Calculated properties

| Crystal | Space group | Case | Functional | Remark | Result | lab value |
|---|---|---|---|---|---|---|
| CaPt3Si2 | P6/mmm | - | GGA-PBEsol | doubtful: two programs disagree under PBEsol | elastic constant C11 221.2 GPa; elastic constant C33 356.3 GPa | - |
| NaRbTe | F-43m | - | WC | - | elastic constant C11 25.64 GPa; elastic constant C12 9.55 GPa; elastic constant C44 -0.65 GPa | - |
| Ni4O8Sr | R-3m | - | GGA-PBEsol | doubtful: the cell is unstable against strain in DFT | elastic constant C11 144.7 GPa; elastic constant C12 158.4 GPa; elastic constant C13 37.77 GPa; elastic constant C33 117.8 GPa; elastic constant C44 7.33 GPa | - |
| CoIr | Pm-3m | lattice parameters set to IrAl values | PET-OMat-S (machine-learned potential) | - | elastic constant C11 85.25 GPa; elastic constant C12 185.7 GPa; elastic constant C44 112.5 GPa | - |
| F4Tl2Zn | I4/mmm | - | PET-MAD-S 1.6 (machine-learned potential) | - | elastic constant C11 75.73 GPa; elastic constant C12 30.80 GPa; elastic constant C13 28.97 GPa; elastic constant C33 62.51 GPa; elastic constant C44 -0.56 GPa | - |
| Mn3Sn | P63/mmc | - | r²SCAN+rVV10 | in the listed cell's axes, as a mean over any domains of the calculated Cmcm structure | elastic constant C11 129 GPa; elastic constant C12 41.7 GPa; elastic constant C13 42.5 GPa; elastic constant C33 153 GPa; elastic constant C44 38.8 GPa; elastic constant C66 43.7 GPa | C13 18.1 GPa (hexagonal kagome, antiferromagnetic, single crystal, 300 K, resonant ultrasound spectroscopy), C33 165.3 GPa (hexagonal kagome, antiferromagnetic, single crystal, 300 K, resonant ultrasound spectroscopy), C44 52 GPa (hexagonal kagome, antiferromagnetic, single crystal, 300 K, resonant ultrasound spectroscopy), C66 50.8 GPa (hexagonal kagome, antiferromagnetic, single crystal, 300 K, resonant ultrasound spectroscopy) |
| InPd5 | P4/mmm | - | GGA-PBEsol | doubtful: the cell is unstable against strain in DFT | elastic constant C11 167.2 GPa; elastic constant C12 193.7 GPa; elastic constant C13 162.2 GPa; elastic constant C33 231.6 GPa; elastic constant C44 75.45 GPa | - |
| BrCsF2 | P63/mmc | - | PET-MAD-S 1.6 (machine-learned potential) | - | elastic constant C11 23.21 GPa; elastic constant C12 14.74 GPa; elastic constant C13 12.58 GPa; elastic constant C33 13.37 GPa; elastic constant C44 -2.35 GPa | - |
| Co2Cu7Sn3 | P3m1 | - | SevenNet-0 (machine-learned potential) | - | elastic constant C11 161.9 GPa; elastic constant C12 121.2 GPa; elastic constant C13 103.8 GPa; elastic constant C33 176.9 GPa; elastic constant C44 6.29 GPa | - |
| D022 TaPt3 | I4/mmm | - | EAM (force field) | - | elastic constant C11 223.3 GPa; elastic constant C12 231.8 GPa; elastic constant C13 175.0 GPa; elastic constant C33 172.2 GPa; elastic constant C44 41.10 GPa | - |